V3CP in Cmcm by DFT (r2SCAN) → energy above the convex hull 11 meV per atom, cohesive energy Ec 5.80 eV/atom, density of states at the Fermi energy 0.69 per eV per atom, bare Sommerfeld coefficient 8.10 mJ/(mol K²), mass per unit volume 5.81 g/cc
Ba3Ni3Zn in Cmcm by DFT (r2SCAN) → energy above the convex hull 119 meV per atom, cohesive energy Ec 3.04 eV/atom, density of states at the Fermi energy 0.80 per eV per atom, bare Sommerfeld coefficient 13.23 mJ/(mol K²), mass per unit volume 6.23 g/cc
Ba2PdO2F2 in I4/mmm by DFT (r2SCAN) → energy above the convex hull 66 meV per atom, cohesive energy Ec 5.00 eV/atom, density of states at the Fermi energy 0.36 per eV per atom, bare Sommerfeld coefficient 5.88 mJ/(mol K²), mass per unit volume 6.18 g/cc
Hf2ZrAgN in P4/mmm by DFT (r2SCAN) → energy above the convex hull 82 meV per atom, cohesive energy Ec 6.00 eV/atom, density of states at the Fermi energy 0.43 per eV per atom, bare Sommerfeld coefficient 5.05 mJ/(mol K²), mass per unit volume 10.93 g/cc, formation energy with SOC -0.787 eV/atom
ScHf in R-3m by DFT (r2SCAN) → energy above the convex hull 53 meV per atom, cohesive energy Ec 5.15 eV/atom, density of states at the Fermi energy 1.02 per eV per atom, bare Sommerfeld coefficient 4.78 mJ/(mol K²), mass per unit volume 7.89 g/cc, formation energy with SOC 0.047 eV/atom
Cr3Ni12Ga in P4/mmm by DFT (r2SCAN) → energy above the convex hull 16 meV per atom, cohesive energy Ec 4.38 eV/atom, density of states at the Fermi energy 0.99 per eV per atom, bare Sommerfeld coefficient 37.3 mJ/(mol K²), mass per unit volume 8.79 g/cc
Ba2SrMg2 in Cmmm by DFT (r2SCAN) → energy above the convex hull 59 meV per atom, cohesive energy Ec 1.87 eV/atom, density of states at the Fermi energy 0.90 per eV per atom, bare Sommerfeld coefficient 10.65 mJ/(mol K²), mass per unit volume 3.03 g/cc
Zr8CN2 in C2/m by DFT (r2SCAN) → energy above the convex hull 80 meV per atom, cohesive energy Ec 6.58 eV/atom, density of states at the Fermi energy 0.42 per eV per atom, bare Sommerfeld coefficient 11.0 mJ/(mol K²), mass per unit volume 6.45 g/cc
Zr3FeZn in Fmmm by DFT (r2SCAN) → energy above the convex hull 132 meV per atom, cohesive energy Ec 4.70 eV/atom, density of states at the Fermi energy 0.82 per eV per atom, bare Sommerfeld coefficient 9.60 mJ/(mol K²), mass per unit volume 6.82 g/cc
Co3RhIr2 in P21/m by DFT (r2SCAN) → energy above the convex hull 50 meV per atom, cohesive energy Ec 5.61 eV/atom, density of states at the Fermi energy 0.95 per eV per atom, bare Sommerfeld coefficient 13.44 mJ/(mol K²), mass per unit volume 14.32 g/cc, formation energy with SOC 0.030 eV/atom
Nb2Se3 in P2_1/m by r2SCAN+rVV10 → energy above the convex hull 81 meV per atom, cohesive energy Ec 5.29 eV/atom, density of states at the Fermi energy 0.35 per eV per atom, bare Sommerfeld coefficient 4.15 mJ/(mol K²), mass per unit volume 6.39 g/cc [measured: Sommerfeld coefficient = 9.95 mJ/(mol K²) (by relaxation calorimetry, on a flux-grown single crystal), density = 7.012 g/cm³ (Mo2S3 type, X-ray density, X-ray diffraction)]
Sc3MoRu4 in P4/mmm by DFT (r2SCAN) → energy above the convex hull 60 meV per atom, cohesive energy Ec 5.81 eV/atom, density of states at the Fermi energy 0.41 per eV per atom, bare Sommerfeld coefficient 7.76 mJ/(mol K²), mass per unit volume 8.31 g/cc